Simulation summary

At the DFT-HSE06 level, Nb2Fe2BaO9 [No. 42] shows a max abs(m) in Fe atomic spheres of 3.77 μB and a max abs(m) in O atomic spheres of 0.22 μB. According to r2SCAN+rVV10, SiO2–ZrO2 glass (87 mol% SiO2, 13 mol% ZrO2) (remark: a learned potential made the glass; the cells have voids; this method failed its lab check; its conductivities tend to be low) has a harmonic (Allen-Feldman) thermal conductivity at 100 K of 0.442 W/m·K, a harmonic (Allen-Feldman) thermal conductivity at 150 K of 0.596 W/m·K, a harmonic (Allen-Feldman) thermal conductivity at 200 K of 0.701 W/m·K, a harmonic (Allen-Feldman) thermal conductivity at 250 K of 0.777 W/m·K, a harmonic (Allen-Feldman) thermal conductivity at 400 K of 0.914 W/m·K and a harmonic (Allen-Feldman) thermal conductivity at 500 K of 0.964 W/m·K. According to DFT-r2SCAN, Pt3OsCe2Si4 [No. 115] has an orbital-resolved DOS at E_F for Ce 5d (eV⁻¹ per Ce atom) of 0.43, an orbital-resolved DOS at E_F for Ce 4f (eV⁻¹ per Ce atom) of 0.98, an orbital-resolved DOS at E_F for Os 5d (eV⁻¹ per Os atom) of 0.30, an orbital-resolved DOS at E_F for Pt 5d (eV⁻¹ per Pt atom) of 0.11 and an orbital-resolved DOS at E_F for Si 3p (eV⁻¹ per Si atom) of 0.18. According to r2SCAN+rVV10, CsIn2Bi2 [I4/mmm] has a 5p-projected electron count per Cs site in the occupied bands of 6.0, a centroid of the occupied Cs 5p PDOS (E_F = 0) of -10.11 eV, a 5s-projected electron count per In site in the occupied bands of 1.3, a centroid of the occupied In 5s PDOS (E_F = 0) of -5.16 eV, a 5p-projected electron count per In site in the occupied bands of 1.7 and a 6s-projected electron count per Bi site in the occupied bands of 1.7. According to r2SCAN+rVV10, ZrK2TeS2 [No. 63] has a Zr quadrupolar coupling constant C_Q (absolute value) of 35.6 MHz, a highest nuclear quadrupole resonance frequency of zirconium of 10.5 MHz, a V_zz at the Te nucleus of -1.93 ×10²¹ V/m², a η of the EFG at Te of 0.27, a V_zz at the S nucleus of 0.60 ×10²¹ V/m² and a η of the EFG at S of 0.22. According to DFT-r2SCAN, MoNb [No. 74] has a plasma frequency of 7.23 eV, a √⟨v_F²⟩ of 7.80 ×10⁵ m/s, a ρλ of 7.76 ×10⁻¹⁶ Ω m², an ω_p,min of 6.89 eV, a largest principal plasma frequency of 7.66 eV and a figure of merit ρλ along the optimal transport axis of 6.90 ×10⁻¹⁶ Ω m². According to r2SCAN's bands fitted to HSE06's (with spin-orbit coupling), SnMgAg2Te4 [No. 82] (temperature: 300, bands: hse06, carriers: holes, doping: 19) has an E_g used (HSE06+SOC) of 0.87 eV. At the DFT-PBEsol level, SrPd2Sn2 [P4/nmm] shows a cell volume per atom of 22.7 Å³/atom. At the DD-RSH-CAM level, Si on Al's site in GaAlP2 [R3m] shows a (+/0) defect level above the top of the valence band of 2.32 eV and a (+/0) defect level below the bottom of the conduction band of 0.05 eV. According to DFT-PBEsol, Ru2CaGe2 [No. 139] (remark: without LO-TO splitting) has a top zone-centre optical mode of 286 cm^-1. At the r2SCAN+rVV10 level, C15H12ClNO2 [No. 5] shows a cell volume per atom of 10.0 Å³/atom. According to DFT-r2SCAN, Hf2TiFe3 [P4/mmm] has a net spin moment of 0.04 Bohr magnetons per atom. At the MACE-MPA-0 (machine-learned potential) level, HgCa3 [No. 63] shows a cell volume per atom of 34.9 Å³/atom. According to DFT-r2SCAN, RhRuF6 [R-3] has an E above hull of 0.0 meV per atom, an E_coh of 3.97 eV/atom and a crystallographic density D_x of 5.50 g cm⁻³. According to DFT-r2SCAN, a-HfO2 covered by NbPb (remark: a learned potential made the glass; this method failed a lab check: effective work function on HfO₂) has an effective metal work function of 4.316 eV. At the revPBE+D3 level, cubic CsPbCl3 [Pm-3m] shows a cell volume per atom of 37.1 Å³/atom. Measurements on it find a volume of 35.22 Å³/atom (diffraction). At the DFT-r2SCAN level, PtPd5Sb2 [No. 55] shows a σ_abs/V for a small spherical nanoparticle in water at λ = 400–700 nm of 13 μm²/μm³ and a σ_abs/V for a small spherical nanoparticle in water at λ = 700–1350 nm of 4.8 μm²/μm³. At the GFN1-xTB (tight binding) level, Si2GeC3 [No. 8] shows a conduction-band effective mass of 0.57 m₀. According to r2SCAN+SOC, holes in the valence band of Cd2SeS [No. 115] has a thermoelectric power (TEP) at 600 K with doping of 1e+18 per cubic centimetre of 640 μV K⁻¹, a thermoelectric power (TEP) at 600 K with doping of 1e+19 per cubic centimetre of 443 μV K⁻¹, a thermoelectric power (TEP) at 600 K with doping of 1e+20 per cubic centimetre of 256 μV K⁻¹ and a thermoelectric power (TEP) at 600 K with doping of 1e+21 per cubic centimetre of 116 μV K⁻¹. According to r2SCAN with HSE06 band edges, a Mg dopant on a La site in PtLa2BaO5 [No. 127] (remark: further charges may be stable) has a PL FWHM (300 K, electron capture, initial charge 0) of 0.53 eV. At the r2SCAN+rVV10 level, Ag7Hg4AlSn3TcTe8Se8 [P1] shows a cell volume per atom of 28.6 Å³/atom. At the DFT-HSE06 level, WZrBaO6 [No. 163] shows a theoretical minimum vertical gap between the valence and conduction bands of 4.91 eV, a theoretical band gap with SOC of 4.83 eV and a theoretical minimum direct band gap with spin-orbit coupling of 4.83 eV. According to DFT-r2SCAN, V4NbN2 [No. 12] has an interband contribution to ε_2 at 0.5 eV of 85, an interband contribution to ε_2 at 0.75 eV of 59, an interband contribution to ε_2 at 1 eV of 46, an interband contribution to ε_2 at 1.25 eV of 38, an interband contribution to ε_2 at 1.5 eV of 31 and an interband contribution to ε_2 at 2 eV of 28. According to DFT-r2SCAN, hexagonal perovskite Ta4Ba5O15 has a S11 + S12 at 0 K of 3.63 1/TPa, a compliance coefficient S13 (0 K) of -1.36 1/TPa and a compliance coefficient S33 (0 K) of 6.28 1/TPa. According to r2SCAN+rVV10, C12H14CdI2N2 [No. 15] has an effective electron mass in the b direction of 0.73 m₀, an electron effective mass at 13° from c* of 9.2 m₀ and an electron mass 13° off the a-axis of 18 m₀. According to DFT-PBEsol, AlPt4Ba [No. 216] has a formation enthalpy of -0.46 eV/atom. According to r2SCAN shifted to the HSE06 gap+SOC, YRbPo2 [No. 166] has a theoretical onset energy in excess of the band gap E_g of 0.75 eV, a direct absorption onset at α = 10 μm⁻¹ of 1.94 eV, a direct absorption coefficient at 589 nm of 26 per μm and a theoretical maximum power conversion efficiency of a 0.5 μm thick solar cell from direct absorption of 13.6 %. According to r2SCAN+U, CrAlCu2O4 [No. 164] has a m* of holes parallel to the (001) plane of 3.1 m₀ and a c-axis hole effective mass of 24 m₀. At the DFT-r2SCAN level, Sc3SiTe2 [No. 12] shows a crystallographic density D_x of 4.84 g cm⁻³, a decomposition energy ΔE_d (compound minus competing phases) of 3 meV per atom, an E_coh of 4.75 eV/atom and a density of states at the Fermi level of 0.43 per eV per atom. According to DFT-r2SCAN, Pt2LaB [No. 180] has a CIELAB lightness L* of 74, a CIELAB a* of -2, a CIELAB b* of 4 and a CIELAB chroma C* of 4. According to PET-MAD-S 1.6 (machine-learned potential), Mg2Pb3S4Se [R-3m] has a Voigt–Reuss–Hill shear modulus of 32.51 GPa, an isotropic Young's modulus in the Voigt–Reuss–Hill (VRH) scheme of 82.73 GPa, an elastic stiffness coefficient c11 of 93.79 GPa, an elastic stiffness coefficient c12 of 38.34 GPa, an elastic stiffness coefficient c13 of 43.72 GPa and an elastic stiffness coefficient c33 of 108.7 GPa. At the PBEsol+DMFT level, Pd3Pt12V [No. 123] shows a largest long-lived d-shell local moment in the paramagnetic state of 0.444 μB and a max. instantaneous d moment of 1.900 μB.